First-principles data

Crystal & Symmetry & System & Theory & Remark & Result & lab value \\
\hline
Ti3MgN & #63 & - & DFT (r2SCAN) & - & interband contribution to ε2 at 0.5 eV 45; interband contribution to ε2 at 0.75 eV 29; interband contribution to ε2 at 1 eV 28; interband contribution to ε2 at 1.25 eV 29; interband contribution to ε2 at 1.5 eV 26; interband contribution to ε2 at 2 eV 20 & - \\
InLu7O12 & #6 & - & DFT (LDA) & doubtful & reciprocal of the direction-averaged inverse hole effective mass 2.211 m₀ & - \\
CoTi3Te & #11 & - & DFT (r2SCAN) & - & dNN(Ti–Co) 2.20 Å; dNN(Ti–Te) 2.77 Å & - \\
ZnHg2MgS4 & #160 & - & DFT (r2SCAN) & - & CBM effective mass 0.12 m₀ & - \\
W2Ru3Ni & Cm & +2.4% biaxial strain in the (100) plane & PET-MAD-S 1.6 (machine-learned potential) & - & average volume per atom 14.3 Å³/atom & - \\
Ca4PNBr2 & P2/m & - & r²SCAN+SOC & - & average volume per atom 23.8 Å³/atom & - \\
CdC2O2N2H6I2 & P-1 & - & r²SCAN+rVV10 & - & shear modulus G 5 GPa; elastic modulus 15 GPa & - \\
CsCdMoF6 & Imma & - & r²SCAN+U & - & electric field gradient Vzz at Mo 5.85 ×10²¹ V/m²; ηQ(Mo) 0.26; Mo quadrupolar coupling constant CQ (absolute value) 3.11 MHz; highest-frequency Mo NQR line 0.922 MHz & - \\
BaVO6P & #14 & 300 K & DFT (r2SCAN) & - & phonon thermal conductivity (κph) 1.7 W/(m·K); κL (isotopically pure) 1.7 W/(m·K); lattice thermal conductivity at a grain size of 100 nm 1.4 W/(m·K); phonon thermal diffusivity Dph 0.84 mm²/s; constant-volume heat capacity 2.07 MJ/(m³ K); Cv-weighted anharmonic phonon linewidth as % of frequency 2.5 & - \\
C14H4N2O8Zn2 & #136 & - & r²SCAN+rVV10 & - & per-atom electron population of the occupied N(2p) states 3.6; occupied N 2p band centre relative to the VBM -4.60 eV; per-atom electron population of the occupied H(1s) states 0.7; occupied H 1s band centre relative to the VBM -6.02 eV & - \\
BiVO4 & C2/c & - & DFT (r2SCAN) & - & average volume per atom 15.2 Å³/atom & volume = 12.93 Å³/atom (4 K, diffraction) \\
V3SiC & #62 & - & DFT (r2SCAN) & - & real part ε1 of the complex permittivity for 633 nm light 1.2; imaginary part of the dielectric function at 633 nm 23 & - \\
KS3 & #14 & - & r²SCAN and r²SCAN+rVV10 & - & ε(0) 6.5 & - \\
Co12NbTaTi2 & #123 & - & hybrid DFT (HSE06) & doubtful: it includes the strain energy of another functional's geometry & formation energy 0.22 eV/atom & - \\
BeCa2Si2O7 & #113 & - & DFT (r2SCAN) & - & average phonon frequency of the Ca atoms 211 1/cm; average phonon frequency of the Be atoms 650 1/cm; average phonon frequency of the Si atoms 597 1/cm; average phonon frequency of the O atoms 504 1/cm & - \\
Th6Sb3AsP2 & #12 & - & r²SCAN+rVV10 & - & Drude plasma energy ħΩ_p 2.54 eV; root-mean-square Fermi velocity 4.30 ×10⁵ m/s; electrical resistivity times electron MFP 34.5 ×10⁻¹⁶ Ω m²; lowest plasma frequency ωp 1.42 eV; largest intraband plasma frequency 2.96 eV; ρλ product along the best axis 25.8 ×10⁻¹⁶ Ω m² & - \\
amorphous (HfO2)0.617(Sc2O3)0.143(ZrO2)0.24 & - & - & r²SCAN+rVV10 & a learned potential made the glass & specific heat capacity in the harmonic approximation at 500 K 0.409 kJ/(kg K); specific heat capacity in the harmonic approximation at 600 K 0.422 kJ/(kg K) & - \\
PbCa3Br8 & #186 & - & r²SCAN+rVV10 & - & formation energy -1.97 eV/atom & - \\
In3SbTe6 & #11 & - & r²SCAN+rVV10 & - & per-atom electron population of the occupied Te(5s) states 1.8; occupied Te 5s band centre relative to the VBM -11.12 eV; per-atom electron population of the occupied Te(5p) states 4.3; occupied Te 5p band centre relative to the VBM -2.68 eV & - \\
Hf6Co5Pt & Cmmm & - & DFT (r2SCAN) & - & dNN(Hf–Co) 2.72 Å; dNN(Hf–Pt) 2.80 Å & - \\
KGe2H3O5 & #1 & - & DFT-PBEsol & doubtful & reciprocal of the direction-averaged inverse hole effective mass 2.738 m₀ & - \\
A15 IrCr3 & - & - & DFT (r2SCAN) & - & dω_max/dP 3.0 cm-1/GPa; Gruneisen parameter of the highest phonon mode 1.71; minimum mode Grüneisen parameter for frequencies at or above 50 cm-1 1.47; incompressibility 165 GPa & - \\
Eu2Mg2SiGe & Pmc21 & - & DFT (r2SCAN) & - & lowest optical-branch frequency at the BZ center (negative for an imaginary mode) 66.10 1/cm & - \\
Mg5SrP4 & #164 & - & DFT (r2SCAN) & - & ε(0) 17.0 & - \\